r2SCAN predicts that hexagonal HoPdZn (space group P-62m) has a modulus of rigidity (G) of 26.8 GPa, an elastic modulus of 73.7 GPa, a Poisson coefficient of 0.38, a mass density of 9.77 g cm⁻³, a hydrostatic bulk modulus of 99.8 GPa and an A^U of 0.33.
r2SCAN predicts that rhombohedral Ca2Ir3Ga (space group R-3m) has a modulus of rigidity (G) of 56.0 GPa, an elastic modulus of 149 GPa, a Poisson coefficient of 0.33, a mass density of 11.3 g cm⁻³, a hydrostatic bulk modulus of 149 GPa and an A^U of 0.29.
r2SCAN predicts that orthorhombic Hf3Cr2Ga6 (space group Pmmn) has a modulus of rigidity (G) of 73.0 GPa, an elastic modulus of 180 GPa, a Poisson coefficient of 0.23, a mass density of 9.58 g cm⁻³, a hydrostatic bulk modulus of 112 GPa and an A^U of 0.08.
r2SCAN gives Mg3Pd2Au2 (space group C2/m) a modulus of rigidity (G) of 35.3 GPa, an elastic modulus of 95.2 GPa, a Poisson coefficient of 0.35, a mass density of 9.75 g cm⁻³, a hydrostatic bulk modulus of 106 GPa and an A^U of 2.2.
r2SCAN predicts that Mg6CuGa2 (space group P-62m) has a modulus of rigidity (G) of 31.3 GPa, an elastic modulus of 78.6 GPa, a Poisson coefficient of 0.26, a mass density of 3.39 g cm⁻³, a hydrostatic bulk modulus of 52.9 GPa and an A^U of 0.26.
r2SCAN predicts that tetragonal RhCuGe (space group P4/nmm) has a modulus of rigidity (G) of 61.4 GPa, an elastic modulus of 166 GPa, a Poisson coefficient of 0.35, a mass density of 9.85 g cm⁻³, a hydrostatic bulk modulus of 186 GPa and an A^U of 1.2.
r2SCAN gives Mg6PdAg2 (space group P-3m1) a modulus of rigidity (G) of 28.3 GPa, an elastic modulus of 73.3 GPa, a Poisson coefficient of 0.30, a mass density of 4.63 g cm⁻³, a hydrostatic bulk modulus of 60.3 GPa and an A^U of 2.7.
r2SCAN gives trigonal ordered Ta0.5Nb1.5GaC (space group P3m1) a modulus of rigidity (G) of 115 GPa, an elastic modulus of 288 GPa, a Poisson coefficient of 0.25, a mass density of 8.99 g cm⁻³, a hydrostatic bulk modulus of 193 GPa and an A^U of 0.32.
r2SCAN gives monoclinic LuScSiO5 (space group C2/c) a modulus of rigidity (G) of 62 GPa and an elastic modulus of 160 GPa.
r2SCAN predicts that orthorhombic CaLuYO4 (space group Pnma) has a modulus of rigidity (G) of 74 GPa and an elastic modulus of 189 GPa.
r2SCAN predicts that orthorhombic NbRuAu (space group Cmcm) has a modulus of rigidity (G) of 61.6 GPa, an elastic modulus of 168 GPa, a Poisson coefficient of 0.36, a mass density of 13.3 g cm⁻³, a hydrostatic bulk modulus of 205 GPa and an A^U of 1.2.
r2SCAN predicts that hexagonal LaRh6Sn3Si (space group P-6m2) has a modulus of rigidity (G) of 70.4 GPa, an elastic modulus of 185 GPa, a Poisson coefficient of 0.32, a mass density of 9.88 g cm⁻³, a hydrostatic bulk modulus of 167 GPa and an A^U of 0.31.
r2SCAN predicts that orthorhombic Hf3Ru4Al (space group Pmmm) has a modulus of rigidity (G) of 106 GPa, an elastic modulus of 272 GPa, a Poisson coefficient of 0.29, a mass density of 12.6 g cm⁻³, a hydrostatic bulk modulus of 212 GPa and an A^U of 0.21.
r2SCAN predicts that cubic Co7Ir (space group Fm-3m) has a modulus of rigidity (G) of 106 GPa, an elastic modulus of 272 GPa, a Poisson coefficient of 0.29, a mass density of 10.9 g cm⁻³, a hydrostatic bulk modulus of 211 GPa and an A^U of 1.3.
r2SCAN gives hexagonal Ba4SrInGa5 (space group P-6m2) a modulus of rigidity (G) of 19.9 GPa, an elastic modulus of 47.8 GPa, a Poisson coefficient of 0.20, a mass density of 5.31 g cm⁻³, a hydrostatic bulk modulus of 26.6 GPa and an A^U of 0.16.
r2SCAN gives Y8CoAu2 (space group C2/m) a modulus of rigidity (G) of 25.7 GPa, an elastic modulus of 66.9 GPa, a Poisson coefficient of 0.30, a mass density of 6.58 g cm⁻³, a hydrostatic bulk modulus of 55.6 GPa and an A^U of 0.50.
r2SCAN gives tetragonal YMg2GeN (space group P4/mmm) a modulus of rigidity (G) of 79.3 GPa, an elastic modulus of 187 GPa, a Poisson coefficient of 0.18, a mass density of 4.35 g cm⁻³, a hydrostatic bulk modulus of 95.9 GPa and an A^U of 0.16.
r2SCAN predicts that monoclinic La2RhSi (space group P2_1/m) has a modulus of rigidity (G) of 19.7 GPa, an elastic modulus of 53.9 GPa, a Poisson coefficient of 0.37, a mass density of 6.74 g cm⁻³, a hydrostatic bulk modulus of 67.5 GPa and an A^U of 0.79.
r2SCAN+rVV10 gives monoclinic Cs4CuAgAs2 (space group C2/m) a modulus of rigidity (G) of 6.7 GPa, an elastic modulus of 18.1 GPa, a Poisson coefficient of 0.35, a mass density of 5.11 g cm⁻³, a hydrostatic bulk modulus of 20.3 GPa and an A^U of 6.8.
r2SCAN predicts that tetragonal CuO (space group I4/m) has a modulus of rigidity (G) of 45.1 GPa, an elastic modulus of 117 GPa, a Poisson coefficient of 0.30, a mass density of 5.85 g cm⁻³, a hydrostatic bulk modulus of 86.5 GPa and an A^U of 2.1. Measurements on CuO (C2/c) find a shear modulus of 47 GPa (polycrystal, measured elastic data extrapolated to full density), a Young's modulus of 125 GPa (polycrystal, measured elastic data extrapolated to full density), a Poisson's ratio of 0.31 (polycrystal, measured elastic data extrapolated to full density) and a density of 6.45 g/cm³ (298 K).
r2SCAN+rVV10 predicts that cubic Cs2KSmCl6 (space group Fm-3m) has a modulus of rigidity (G) of 8.8 GPa, an elastic modulus of 23.0 GPa, a Poisson coefficient of 0.31, a mass density of 3.17 g cm⁻³, a hydrostatic bulk modulus of 20.4 GPa and an A^U of 4.8.
r2SCAN+U gives Ca2Cr2O7 (space group P-1) a modulus of rigidity (G) of 41.0 GPa, an elastic modulus of 105 GPa, a Poisson coefficient of 0.28, a mass density of 3.47 g cm⁻³, a hydrostatic bulk modulus of 75.4 GPa and an A^U of 1.2.
r2SCAN predicts that rhombohedral Ni4Al3Ge (space group R3) has a modulus of rigidity (G) of 88.2 GPa, an elastic modulus of 226 GPa, a Poisson coefficient of 0.28, a mass density of 6.69 g cm⁻³, a hydrostatic bulk modulus of 171 GPa and an A^U of 0.08.
r2SCAN predicts that cubic TiMn (space group Pm-3m) has a modulus of rigidity (G) of 53 GPa and an elastic modulus of 133 GPa.